DFT results

TiCu2Al (space group P4mm)
functional: EAM (force field)
remark: doubtful: it relaxed to a cell whose proportions differ from the given one's by over 8%
elastic constant C11: 61.11 GPa
elastic constant C12: 80.42 GPa
elastic constant C13: 72.93 GPa
elastic constant C33: 99.48 GPa
elastic constant C44: 47.49 GPa

Ba$_4$Sb$_3$ (space group I$\bar{4}$3d, cubic)
functional: MACE-MPA-0 (machine-learned potential)
elastic constant C11: 11.40 GPa
elastic constant C12: 16.99 GPa
elastic constant C44: 2.51 GPa

bcc Rb
functional: PET-OMAD-S (machine-learned potential)
elastic constant C11: 4.35 GPa
elastic constant C12: 4.26 GPa
elastic constant C44: 1.75 GPa
expt.: C11 = 3.42 GPa (6 K), C12 = 2.5 GPa (bcc, 298 K), C44 = 1.71 GPa (cubic, single crystal, 170 K)

SrSn$_2$P$_2$ (space group P$\bar{3}$m1, trigonal)
functional: DFT-PBEsol
remark: doubtful: the cell is unstable against strain in DFT
elastic constant C11: 47.92 GPa
elastic constant C12: 78.86 GPa
elastic constant C13: 19.51 GPa
elastic constant C33: 70.63 GPa
elastic constant C44: 17.41 GPa

CuInSe$_2$ (space group R$\bar{3}$m, rhombohedral)
functional: DFT-PBEsol
elastic constant C11: 60.96 GPa
elastic constant C12: 28.74 GPa
elastic constant C13: 42.45 GPa
elastic constant C33: 183.5 GPa
elastic constant C44: 1.57 GPa

LiNiBC (space group P4/nmm)
functional: DFT-PBEsol
remark: doubtful: the cell is unstable against strain in DFT
elastic constant C11: 56.67 GPa
elastic constant C12: 116.3 GPa
elastic constant C13: 69.00 GPa
elastic constant C33: 79.37 GPa
elastic constant C44: -72.31 GPa

TiMoC (space group R3m, rhombohedral)
functional: MACE-MPA-0 (machine-learned potential)
remark: doubtful: the cell is unstable against strain in DFT
elastic constant C11: 371.9 GPa
elastic constant C12: 150.4 GPa
elastic constant C13: 125.6 GPa
elastic constant C33: 300.8 GPa
elastic constant C44: 0.94 GPa

LaBi (space group Fm$\bar{3}$m, cubic)
functional: PET-OMAD-S (machine-learned potential)
elastic constant C11: 115.1 GPa
elastic constant C12: 27.58 GPa
elastic constant C44: -3.51 GPa
highest zone-centre vibration of the computed cell: 94.07 cm⁻¹

β-PdCu
functional: SevenNet-0 (machine-learned potential)
elastic constant C11: 156.9 GPa
elastic constant C12: 159.2 GPa
elastic constant C44: 77.89 GPa

α-GeTe (space group R3m), +2.4% biaxial strain in the (0001) plane
functional: DFT-PBEsol
elastic constant C11: 94.61 GPa
elastic constant C12: 13.95 GPa
elastic constant C13: 23.47 GPa
elastic constant C33: 54.27 GPa
elastic constant C44: -9.96 GPa

SnMoSe4 (space group I-4)
functional: PET-OMAD-S (machine-learned potential)
elastic constant C11: 18.58 GPa
elastic constant C12: 10.94 GPa
elastic constant C13: 12.31 GPa
elastic constant C33: 24.91 GPa
elastic constant C44: -11.43 GPa

NiMo (space group Pm-3m)
functional: DFT-r2SCAN
remark: doubtful: the cell is unstable against strain in DFT
elastic constant C11: 117.9 GPa
elastic constant C12: 318.0 GPa
elastic constant C44: 74.58 GPa

CdPbSe2 (space group P-4m2)
functional: DFT-PBE
remark: doubtful: the cell is unstable against strain in DFT
elastic constant C11: 45.70 GPa
elastic constant C12: 27.54 GPa
elastic constant C13: 33.75 GPa
elastic constant C33: 46.77 GPa
elastic constant C44: -11.28 GPa

WRu2In (space group Fm-3m)
functional: DFT-PBEsol
remark: doubtful: the cell is unstable against strain in DFT
elastic constant C11: 231.4 GPa
elastic constant C12: 273.1 GPa
elastic constant C44: 70.47 GPa

LaN2 (space group Fm-3m)
functional: PET-MAD-S 1.6 (machine-learned potential)
remark: doubtful: the cell is unstable against strain in DFT
elastic constant C11: 44.50 GPa
elastic constant C12: 128.3 GPa
elastic constant C44: 63.82 GPa

Cd2ZnGe (space group F-43m)
functional: DFT-PBEsol
remark: doubtful: the cell is unstable against strain in DFT
elastic constant C11: 54.24 GPa
elastic constant C12: 74.78 GPa
elastic constant C44: 0.16 GPa

MoNbSi (space group P3m1)
functional: MACE-MPA-0 (machine-learned potential)
elastic constant C11: 186.3 GPa
elastic constant C12: 99.56 GPa
elastic constant C13: 142.6 GPa
elastic constant C33: 241.3 GPa
elastic constant C44: 17.16 GPa

YBi$_2$O$_4$F (space group P4/mmm, tetragonal)
functional: PET-OMat-S (machine-learned potential)
remark: doubtful: the cell is unstable against strain in DFT
elastic constant C11: 170.7 GPa
elastic constant C12: 87.74 GPa
elastic constant C13: 29.50 GPa
elastic constant C33: 119.5 GPa
elastic constant C44: -42.77 GPa

Ta$_2$CuAl$_5$ (space group P4/mmm, tetragonal)
functional: EAM (force field)
elastic constant C11: 151.7 GPa
elastic constant C12: 166.7 GPa
elastic constant C13: 95.97 GPa
elastic constant C33: 123.7 GPa
elastic constant C44: 37.89 GPa

C (space group R$\bar{3}$m, rhombohedral), at 3 GPa
functional: rev-vdW-DF2
elastic constant C11: 1073 GPa
elastic constant C12: 234.7 GPa
elastic constant C13: -4.69 GPa
elastic constant C33: 73.12 GPa

TaRuAl2 (space group I-4m2)
functional: SevenNet-0 (machine-learned potential)
elastic constant C11: 196.2 GPa
elastic constant C12: 198.8 GPa
elastic constant C13: 167.4 GPa
elastic constant C33: 210.9 GPa
elastic constant C44: 30.61 GPa

Pb$_2$HgTe$_3$ (space group P$\bar{3}$m1, trigonal)
functional: PET-OMat-S (machine-learned potential)
elastic constant C11: 40.64 GPa
elastic constant C12: 45.09 GPa
elastic constant C13: 32.08 GPa
elastic constant C33: 51.39 GPa
elastic constant C44: -8.37 GPa

body-centered cubic Al
functional: EAM (force field)
remark: doubtful: the cell is unstable against strain in DFT
elastic constant C11: 70.20 GPa
elastic constant C12: 72.54 GPa
elastic constant C44: 29.96 GPa

B1 LaS
functional: DFT-PBE
elastic constant C11: 195.2 GPa
elastic constant C12: 26.58 GPa
elastic constant C44: 19.80 GPa
Poisson's ratio (Hill average): 0.305
longitudinal speed of sound in a polycrystal: 4.883 km/s
transverse speed of sound in a polycrystal: 2.586 km/s